DFT-PBEsol gives a sheet of HfS2 a lowest optical phonon frequency at Γ (imaginary shown as negative) of 152.9 cm^-1.

DFT-PBEsol gives CsSnAs in P63mc a lowest optical phonon frequency at Γ (imaginary shown as negative) of 35.37 cm^-1.

PET-OMAD-S (machine-learned potential) gives fluorite-type mercury difluoride a lowest optical phonon frequency at Γ (imaginary shown as negative) of 181.6 cm^-1.

PET-OMAD-S (machine-learned potential) predicts that B2NP in P3m1 has a lowest optical phonon frequency at Γ (imaginary shown as negative) of 265.2 cm^-1.

DFT-PBEsol gives PdTe2 in P-3m1 a lowest optical phonon frequency at Γ (imaginary shown as negative) of 76.13 cm^-1, a phonon-limited basal-plane resistivity at 300 K of 16.68 μΩ·cm, a phonon-limited resistivity along the c axis at 300 K of 20.40 μΩ·cm, an EPC constant λ of 0.534 and a 300 K electron mean free path of 8.141 nm. As measured, it has a resistivity of 70 μΩ cm (CdI2-type, single crystal, in the basal plane, 300 K, electrical transport), a resistivity of 60 μΩ cm (CdI2 type, ceramic, 300 K, electrical resistivity) and an electron–phonon coupling constant of 0.59 (polycrystal, by McMillan's formula, McMillan formula with mu* = 0.13).

PET-OMAD-S (machine-learned potential) gives TaTi3Si2Ge2 in Pmmm a lowest optical phonon frequency at Γ (imaginary shown as negative) of -40.62 cm^-1.

DFT-PBEsol gives W3Ni in Pm-3m a lowest optical phonon frequency at Γ (imaginary shown as negative) of 152.5 cm^-1.

DFT-PBEsol predicts that B3 beryllium telluride ((001) biaxial strain, ε = +2.25%) has a lowest optical phonon frequency at Γ (imaginary shown as negative) of 453.6 cm^-1, an average high-frequency dielectric constant of 7.510, a κl,avg (300 K) of 74.61 W m⁻¹ K⁻¹, a 300 K lattice thermal conductivity (LTC) transverse to the c axis of 75.51 W m⁻¹ K⁻¹, a lattice contribution to the c-axis thermal conductivity at 300 K of 72.82 W m⁻¹ K⁻¹ and an average κL at 300 K (isotopically pure) of 148.6 W m⁻¹ K⁻¹. Measurements on unstrained BeTe (zinc blende, F-43m) find an electronic permittivity of 7 (298 K, infrared reflection).

DFT-PBEsol predicts that CdPdF6 in R-3 has a lowest optical phonon frequency at Γ (imaginary shown as negative) of 115.2 cm^-1.

SevenNet-0 (machine-learned potential) gives Sb2Ga2PAs3 in R3m a lowest optical phonon frequency at Γ (imaginary shown as negative) of -25.61 cm^-1.

MACE-MPA-0 (machine-learned potential) gives NaNGeO in R3m a lowest optical phonon frequency at Γ (imaginary shown as negative) of 65.02 cm^-1.

DFT-PBEsol predicts that Sb2GaP2As in I-4m2 has a lowest optical phonon frequency at Γ (imaginary shown as negative) of -27.78 cm^-1.

MACE-MPA-0 (machine-learned potential) predicts that CuRhAl2 in P4/mmm has a lowest optical phonon frequency at Γ (imaginary shown as negative) of 83.29 cm^-1.

DFT-r2SCAN gives rock-salt NaCl in Fm-3m (+1.5% biaxial strain in the (001) plane) a lowest optical phonon frequency at Γ (imaginary shown as negative) of 160.7 cm^-1.

optB88-vdW predicts that Ga2AlAs2Sb in I-4m2 has a lowest optical phonon frequency at Γ (imaginary shown as negative) of 57.03 cm^-1.

DFT-r2SCAN gives W2TaC3 in P-6m2 a lowest optical phonon frequency at Γ (imaginary shown as negative) of 122.7 cm^-1, a phonon-limited basal-plane resistivity at 300 K of 20.43 μΩ·cm, a phonon-limited resistivity along the c axis at 300 K of 105.4 μΩ·cm, an EPC constant λ of 0.435 and a 300 K electron mean free path of 5.726 nm.